Calculated properties

With r²SCAN+U, we obtain for PtCrTaO6 in P42nm a net magnetic moment of 0.00 μB/atom. With r²SCAN+U, we obtain for ScWOF5 in I4/m a net magnetic moment of 0.00 μB/atom. Calculations on UFe4Si4 in I4/m with PBEsol+SOC (remark: not the ground state; doubtful) yield a net magnetic moment of 0.14 μB/atom. Calculations on HgZnS2 in R3m with r²SCAN+rVV10 yield a net magnetic moment of 0.00 μB/atom. With r2SCAN, we obtain for CuNiS4 in P21/c a net magnetic moment of 0.00 μB/atom. With r2SCAN, we obtain for PdRuO4 in P2/m a net magnetic moment of 0.00 μB/atom. With r2SCAN, we obtain for La2Zr3Sn4 in P21/c a net magnetic moment of 0.18 μB/atom. Calculations on AgNiF6 in R-3 with r²SCAN+U yield a net magnetic moment of 0.12 μB/atom. Calculations on MgBe2O3 in P61 with r2SCAN yield a net magnetic moment of 0.00 μB/atom. Calculations on CrRh3Ga2 in Cmmm with r2SCAN yield a net magnetic moment of 0.00 μB/atom. Calculations on Co2Te5 in C2/c with r2SCAN yield a net magnetic moment of 0.14 μB/atom. With r2SCAN, we obtain for Mn3InC in Pm-3m a net magnetic moment of 0.00 μB/atom. With WC, we obtain for Cu2FeAlO4 in P-3m1 a net magnetic moment of 0.12 μB/atom. With mBEEF, we obtain for MnRu2PtNi4 in P4/mmm (on the lattice of MnFe2PtNi4) (remark: doubtful) a net magnetic moment of 0.13 μB/atom. Calculations on Cu2Br3 in Imm2 with r²SCAN+rVV10 yield a net magnetic moment of 0.09 μB/atom. Calculations on Mn3Ag3O4 in R-3m with PBEsol+SOC (remark: not the ground state) yield a net magnetic moment of 1.40 μB/atom. Calculations on CoPtMn2 in I-4m2 with PBEsol (remark: doubtful: it relaxed to a cell whose proportions differ from the given one's by over 8%) yield a net magnetic moment of 0.26 μB/atom. With r2SCAN, we obtain for BeThN2 in P21/c a net magnetic moment of 0.00 μB/atom. Calculations on HgMnH6 in C2/m with rev-vdW-DF2 yield a net magnetic moment of 0.35 μB/atom. Calculations on AcCuO3 in Pm-3m with r2SCAN yield a net magnetic moment of 0.00 μB/atom. Calculations on CoSc(BO3)2 in R-3 with r2SCAN yield a net magnetic moment of 0.00 μB/atom. Calculations on CuCdGaS3 in C2221 with r²SCAN+rVV10 yield a net magnetic moment of 0.00 μB/atom. Calculations on BaIn4O7 in Cmcm with HSEsol yield a net magnetic moment of 0.00 μB/atom. With r2SCAN, we obtain for LaZnAl in C2/m a net magnetic moment of 0.00 μB/atom. With r2SCAN, we obtain for AlPSe4 in I-4 a net magnetic moment of 0.00 μB/atom. With LDA, we obtain for GdLi2Au3 in P4/mmm a net magnetic moment of 1.18 μB/atom. With r2SCAN, we obtain for Cs2NaFe(CN)6 in P21/c a net magnetic moment of 0.06 μB/atom. Calculations on Pt5NiAs in P4/mmm with HSE06 yield a net magnetic moment of 0.00 μB/atom. With r²SCAN+U, we obtain for ZnMoO2 in R-3m a net magnetic moment of 0.00 μB/atom. With r2SCAN, we obtain for Mn5Ge3 in P63/mcm a net magnetic moment of 1.92 μB/atom. Experiment gives Mn5Ge3 (P63/mcm) a net moment of 1.62 μB/atom (on a bulk sample). With r²SCAN+U, we obtain for NiCr2O4 in Ima2 a net magnetic moment of 0.00 μB/atom. Experiment gives NiCr2O4 (spinel, Fd-3m) a saturation moment per atom of 0.0471 μB. With r2SCAN, we obtain for MgTi5In2 in Amm2 a net magnetic moment of 0.82 μB/atom.